Simulation summary

* AcZn2PAs2N2 in Fmm2: rSCAN (remark: doubtful: it includes the strain energy of another functional's geometry) E_mix (ref. AcZn2PN4 and AcZn2PAs4, both I-42m) 183.7 meV/atom
* AgOSeY in R-3m, #166: DFT-LDA formation energy per atom -2.1 eV atom⁻¹
* Fe2MnSi in Fm-3m, #225: vdW-DF-cx cell length a 5.536 Å [lab value: a = 5.669 Å (X-ray diffraction)]
* La2MnCuAs2O2 in P-4m2, at 600 K: r²SCAN force from third-order IFCs as % of that from second-order IFCs at classical thermal displacements 25, four-phonon share of heat-carrying phonon scattering in per cent 16, tunnelling contribution as a percentage of thermal conductivity 4
* Ba2Ga2Ge2P in C2/m: r²SCAN average volume per atom 26 Å^3/atom
* a-As18P9Te21Se52 (at.%): r2SCAN+rVV10 (remark: a learned potential made the glass; this method failed its lab check; its conductivities tend to be low) thermal conductivity (Allen-Feldman, 100 K) 0.128 W/m·K, thermal conductivity (Allen-Feldman, 150 K) 0.134 W/m·K, thermal conductivity (Allen-Feldman, 200 K) 0.136 W/m·K, thermal conductivity (Allen-Feldman, 250 K) 0.137 W/m·K, thermal conductivity (Allen-Feldman, 400 K) 0.138 W/m·K, thermal conductivity (Allen-Feldman, 500 K) 0.138 W/m·K
* BaMg2O7Si2 in C2/c, #15, +1% strain applied along the [100] axis: DD-r2SCANH calculated minimum direct band gap 8.672 eV
* cordylite-(Ce) BaC4Ce2FNaO12: r2SCAN+U average volume per atom 12 Å^3/atom
* CaInLaTe3 in Cmcm, #63: GGA-PBEsol hole effective mass (harmonic mean over directions) 0.441 m₀
* CuHoS2 in Pnma, #62: r²SCAN static εr 15
* C15H14Br2O4 in P-1, #2: r2SCAN+rVV10 ⟨V_Bader⟩(C) 8.6 Å3, ⟨V_Bader⟩(H) 6.6 Å3, ⟨V_Bader⟩(O) 15.0 Å3, ⟨V_Bader⟩(Br) 34.5 Å3
* Ga2MgS2Se2 in R-3m, #166, Si-on-Ga substitution, under the most favorable growth conditions for the defect: r2SCAN+rVV10 with HSE06 band edges (remark: further charges may be stable) formation energy at the VBM for charge state +1 -0.66 eV, formation energy at the VBM for charge state -1 3.88 eV